Hf6InGa (space group P4/mmm); r2SCAN; calculated fundamental gap including spin–orbit effects 0.00 eV
CeHPtSb (space group P3m1, no. 156); r2SCAN; calculated fundamental gap including spin–orbit effects 0.00 eV
FeNbRuSn (space group F-43m, no. 216); r2SCAN; calculated fundamental gap including spin–orbit effects 0.00 eV
Pd$_{2}$SnU$_{2}$ (space group P4/mbm, no. 127); r2SCAN; calculated fundamental gap including spin–orbit effects 0.00 eV [experiment: band gap = 0 eV (a metal, no gap)]
In$_{2}$Pt$_{9}$Rh (space group P4/mmm, no. 123); r2SCAN; calculated fundamental gap including spin–orbit effects 0.00 eV
Sc3Hf3MnSb2 (space group P-62m); r2SCAN; calculated fundamental gap including spin–orbit effects 0.00 eV
NiOsP$_{2}$Sr (space group I-4m2, no. 119); r2SCAN; calculated fundamental gap including spin–orbit effects 0.00 eV
GaAs$_{0.745}$P$_{0.255}$ (space group F-43m, no. 216), disordered solid solution; HSE06; calculated fundamental gap including spin–orbit effects 1.60 eV; calculated E$_{g}$ bowing factor 0.14 eV
NTaW (space group P4/nmm, no. 129); r2SCAN; calculated fundamental gap including spin–orbit effects 0.00 eV
InN$_{2}$Zr$_{3}$ (space group P6$_{3}$/mmc, no. 194); HSE06; calculated fundamental gap including spin–orbit effects 0.00 eV
Cu2Cd0.25Zn0.75GeSe4 (space group I-42m), random alloy; HSE06; calculated fundamental gap including spin–orbit effects 0.77 eV; calculated E$_{g}$ bowing factor -0.02 eV
Cu$_{2}$MgSiSe$_{2.5}$S$_{1.5}$ (space group Pmn2$_{1}$, no. 31), disordered solid solution; HSE06; calculated fundamental gap including spin–orbit effects 2.39 eV; calculated E$_{g}$ bowing factor 0.26 eV
YCm$_{3}$(PO$_{4}$)$_{4}$ (space group Cm, no. 8); HSE06; calculated fundamental gap including spin–orbit effects 6.11 eV
Sr2NiIrGe2 (space group Ibam); r²SCAN+rVV10; calculated fundamental gap including spin–orbit effects 0.00 eV
SeSn$_{3}$Te$_{2}$ (space group Immm, no. 71); HSE06; calculated fundamental gap including spin–orbit effects 0.15 eV
Ni3PtSi4 (space group Pmm2); r2SCAN; calculated fundamental gap including spin–orbit effects 0.00 eV